DFT results

Formula & Symmetry & Functional & Remark & ΔH$_{f}$ [eV atom⁻¹] & lab value \\
\hline
AgIn3 & P-3m1 & AM05 & - & 0.05 & - \\
ordered Na$_{0.5}$Li$_{1.5}$O & Pn$\bar{3}$m & PBEsol & - & -1.58 & - \\
As2Te3 & C2 & rev-vdW-DF2 & - & 0.05 & As2Te3 (monoclinic, C2/m): formation enthalpy -0.0781 eV/atom (298.15 K) \\
ThCu$_{2}$P$_{2}$ & P$\bar{3}$m1 & r2SCAN & - & -0.88 & - \\
Ta3Ni3Ge2Si & P-6 & PBE & doubtful: it includes the strain energy of another functional's geometry & -0.42 & - \\
Ta3NbC2 & P3m1 & RPBE & doubtful: it includes the strain energy of another functional's geometry & -0.63 & - \\
NiMnO(SO4) & Imma & r2SCAN & - & -1.49 & - \\
NaNCO & R3m & SevenNet-0 (machine-learned potential) & - & -1.02 & formation enthalpy -405 kJ/mol (298.15 K, critically evaluated thermochemical data) \\
Na$_{5}$AlSi$_{2}$O$_{8}$ & C2 & r2SCAN & - & -2.58 & - \\
CsP$_3$Zn$_4$ & P4/mmm, #123 & r2SCAN+rVV10 & - & -0.41 & - \\
TiTaCu$_{2}$ & P$\bar{6}$m2 & PBE & doubtful: it includes the strain energy of another functional's geometry & 0.19 & - \\
CdZnSSe & P3m1 & PET-OMAD-S (machine-learned potential) & - & -0.66 & - \\
Li$_{5}$CuTl$_{2}$Pb & Cmmm & r2SCAN & - & -0.18 & - \\
Li2OsP2 & P4/mbm & PBEsol & - & -0.57 & - \\
KNdS$_{2}$ & R$\bar{3}$m & HSEsol & - & -2.06 & - \\
MgFeO$_{2}$ & P4/mmm & PBEsol & - & -1.66 & - \\